{"compound": "TaW", "space_group": "P4/nmm", "system": "superlattice, 4/4 stacking", "method": "WC", "D(E) averaged from about 0.4 eV below to about 0.4 eV above E_F [states/eV per atom]": 0.654}
{"compound": "Ca2CdPt2", "space_group": "Immm", "method": "r²SCAN", "spin polarization of the current (negative for minority spin) [%]": 0.0}
{"compound": "K2Si2O5", "space_group": "R3", "method": "r²SCAN", "theoretical min. direct gap [eV]": 5.22}
{"compound": "CsCl-type CaPd", "space_group": "Pm-3m", "system": "compare: elements", "method": "GGA-PBEsol", "E_g (PBEsol) [eV]": 0.00}
{"compound": "antifluorite Li2Te", "method": "r²SCAN", "theoretical E_gap [eV]": 2.9}
{"compound": "AlGaP2", "space_group": "P-4m2", "method": "LDA", "E_mix (ref. AlP and GaP, both F-43m) [meV atom⁻¹]": 2.814}
{"compound": "CClY", "space_group": "C2/m", "method": "r2SCAN+rVV10, from the optical spectrum", "plasma frequency ω_p of the free electrons [eV]": 3.94}
{"compound": "BeP", "space_group": "I4/mmm", "method": "a learned potential, which relaxed it where DFT didn't", "equilibrium volume predicted by a machine-learned interatomic potential [Å³ per atom]": 15.20, "formation energy of the structure optimised solely with a machine-learnt potential [eV/atom]": -0.279, "energy above hull after MLIP-only relaxation [meV atom⁻¹]": 100}
{"compound": "MgO", "space_group": "Fm-3m", "method": "GGA-PBEsol", "Poisson's ratio from the Hill-averaged bulk and shear moduli": 0.185, "polycrystalline longitudinal sound velocity [km s⁻¹]": 9.548, "polycrystalline shear wave velocity [km s⁻¹]": 5.936, "elastic Debye temperature θ_D [K]": 925.1, "measured": "Poisson's ratio = 0.18 (295 K, Voigt-Reuss-Hill average of measured elastic constants), longitudinal speed of sound = 9.67 km/s (rock salt, 300 K, Hill average of single-crystal constants, ultrasonic pulse), transverse speed of sound = 6.05 km/s (298 K), Debye temperature = 946 K (limit as T approaches 0 K)"}
{"compound": "H2O6P2Zr", "space_group": "P-3m1", "method": "HSE", "theoretical E_gap [eV]": 6.1}
{"compound": "TiBeSi", "space_group": "I41md", "method": "r²SCAN", "atomic volume [Å³ per atom]": 13}
{"compound": "AgSn3", "space_group": "P-6m2", "method": "PET-OMat-S (machine-learned potential)", "bulk modulus [GPa]": 51}
{"compound": "Cs2O8OsW", "space_group": "I-42m", "method": "r²SCAN", "density ρ [g/cm3]": 5.05, "E_coh per atom [eV/atom]": 5.12}
{"compound": "F6PbTh", "space_group": "Pmma", "method": "r2SCAN+rVV10", "theoretical min. direct gap [eV]": 5.55}
{"compound": "CuLuSe2", "space_group": "P3m1", "method": "r2SCAN+rVV10", "density ρ [g/cm3]": 7.48, "energy above the convex hull of competing phases [meV atom⁻¹]": 14, "E_coh per atom [eV/atom]": 4.87, "measured": "CuLuSe2 (trigonal, P-3): density = 7.35 g/cm³ (X-ray)"}
{"compound": "Cs3CuPdS4", "space_group": "Cmc2_1", "system": "non-spin-polarized", "method": "r²SCAN", "atomic volume [Å³ per atom]": 31}
{"compound": "KLaO6Sn2", "space_group": "P4/mmm", "method": "GGA-PBE", "cell parameter a [angstrom]": 4.095, "c [angstrom]": 8.260, "density ρ [g/cm3]": 6.132, "average nearest-neighbour interatomic distance [angstrom]": 2.209, "average distance from Sn to its 6 nearest neighbors [angstrom]": 2.069}
{"compound": "Nb2Ta", "space_group": "I4/mmm", "method": "PBEsol with the coupling to phonons", "Sommerfeld coefficient [mJ/(mol K²)]": 19.73}
{"compound": "Tl2PtHfS4", "space_group": "I4/mcm", "method": "PBE, averaged at 300 K", "mean hole effective mass m_h* [m_e]": 0.91}
{"compound": "F2O3P4Si2", "space_group": "P2_1", "method": "r2SCAN+rVV10", "theoretical Kane energy E_P of the lowest direct interband transition [eV]": 2.42}
{"compound": "AgFePt2O6", "space_group": "Cmmm", "method": "r2SCAN+U", "maximum local magnetic moment [Bohr magnetons]": 3.55, "magnetisation μ_0M [T]": 0.30, "energy change from FM to the most stable non-FM ordering [meV per magnetic atom]": 16}
{"compound": "O4PtSn", "space_group": "I4_1md", "method": "r²SCAN", "modulus of elasticity in shear [GPa]": 86.3, "tensile modulus [GPa]": 230}
{"compound": "alpha-LiFeO2-type InLiO2", "system": "ε_biax = +2% in the (001) plane, all other strains zero", "method": "GGA-PBE", "remark": "doubtful", "hole effective mass m_h* harmonically averaged over directions [m_e]": 1.473}
{"compound": "BrFH2Si", "space_group": "Cmc2_1", "method": "rev-vdW-DF2", "formation energy per atom [eV/atom]": -1.0}